Formula	Symmetry	Case	Method	Remark	Result	expt.
RbPbSbBr4Cl2	C2	-	LDA	doubtful: it relaxed to a cell whose proportions differ from the given one's by over 8%	volume 34.9 Å³ per atom	-
AgZnGaS3	Cm	Li on the Zn site, in the growth that favours it most	r2SCAN with HSE06 band edges	further charges may be stable	formation energy with Fermi level at valence band top (charge -1) 0.85 eV	-
FeAl2	Fd-3m	-	r2SCAN	-	volume 13.6 Å³ per atom	-
ScHfAu2	P4/mmm	-	r2SCAN	-	width of hyperbolic range 0.00 eV; mean interband ε2 from 800 to 2500 nm 25	-
BaAgAsO4	Cmcm	-	r2SCAN	-	volume 16.8 Å³ per atom	-
Mn5SnO12	C2/m	-	r2SCAN+U+rVV10	-	highest phonon frequency 676 cm-1; highest longitudinal phonon frequency at gamma 672 cm-1; mean phonon frequency 431 cm-1; Debye temperature of the mean phonon frequency 826 K; zero point energy 80.1 meV/atom	-
Sr2NiCu3Ge4	P-4m2	-	r2SCAN	-	quadrupole coupling size (Ni) 0.913 MHz; highest NQR line (Ni) 0.457 MHz	-
NaInSn2I6	R3	-	r2SCAN+rVV10	-	mean Bader charge (Na) 0.87 e; mean Bader charge (In) 0.65 e; mean Bader charge (Sn) 0.99 e; mean Bader charge (I) -0.58 e	-
junction between CdSe0.8125Te0.1875 and GaAs0.1875Sb0.8125 on a (110) GaSb substrate	-	-	HSE06 + SOC	this method failed a lab check: barrier for electrons	electron barrier from the first layer into the second 0.244 eV	-
BiIn2Te3(105) slab	Immm	-	r2SCAN+rVV10	-	surface energy 0.38 J/m²	-
glassy Ge31Sb11Te58 (at.%)	-	-	r2SCAN+rVV10	a learned potential made the glass; this method failed its lab check; its conductivities tend to be low	Allen-Feldman thermal conductivity (600 K) 0.164 W/(m K)	-
Cu3Sn2O5	P1	-	HSE06+D3	-	volume 13.2 Å³ per atom	-
HgCdSe2	Pmc2_1	-	r2SCAN	without LO-TO splitting	highest zone-center phonon frequency 186 cm⁻¹	-
InSe3	P1	-	r2SCAN + SOC	The undoped crystal's own electrons and holes change the coefficient by 10 μV/K or more up to 10¹⁹ per cm³ at 900 K, and the second set's often at heavier doping and lower temperature too. Those values, of which some even have their sign reversed, hang on the gap, and on giving electrons and holes the same relaxation time. r2SCAN usually makes a gap too narrow. HSE06 gives these bands a gap of 1.40 eV	undoped Seebeck coefficient with scattering by density of states (600 K) -738 μV/K; undoped Seebeck coefficient with scattering by density of states (900 K) -496 μV/K	-
KEuMo2O8	P-1	-	r2SCAN	-	mean on site force constant (K) 47 N/m; mean on site force constant (Eu) 172 N/m; mean on site force constant (Mo) 899 N/m; mean on site force constant (O) 245 N/m	-
Sc5Ag4Al	P4/mmm	-	r2SCAN	-	elastic constant (C11) 115 GPa; elastic constant (C12) 71.0 GPa; elastic constant (C13) 76.0 GPa; elastic constant (C33) 113 GPa; elastic constant (C44) 54.9 GPa; elastic constant (C66) 53.8 GPa	-
Fe3Co5Pd2	P3m1	-	PET-OMat-S (machine-learned potential)	without LO-TO splitting	highest zone-center phonon frequency 262 cm⁻¹	-
Ba2MnTe3	Pnma	-	r2SCAN+rVV10	-	formation energy -1.62 eV per atom	-
RhSeCl	P3m1	-	r2SCAN+rVV10	-	quadrupole coupling size (Cl) 6.83 MHz; highest NQR line (Cl) 3.41 MHz	-
Tl3InSn3S8	R-3m	-	r2SCAN+rVV10	-	computed band gap 0.00 eV	-
F-43m CdS(110)/Pmc2_1 ScAlN2(010) [wurtzite (10-10)] interface	-	-	r2SCAN+rVV10 with HSE06 band edges	-	valence offset (film less substrate) -0.31 eV; conduction offset (film less substrate) -2.41 eV	-
YMgNi2	Amm2	V(Ni) migration, path: the easiest	r2SCAN on a learned potential's paths	-	migration barrier 0.31 eV	-
Cu3TaS3Te	R3m	-	PBEsol	-	volume 21.2 Å³ per atom	-
SrCu2Sn2	C2/m	+2% uniaxial strain along [001]	r2SCAN	-	lattice constant a 11.23 Å; lattice constant b 4.297 Å; lattice constant c 4.932 Å; density 6.653 g/cm³; mean distance to the nearest neighbour 2.725 Å; shortest distance from Sr to its first shell of neighbours 3.190 Å	SrCu2Sn2 (C2/m): a = 11.197, b = 4.322, c = 4.859 Å (single crystal, diffraction, on the paper's own axes)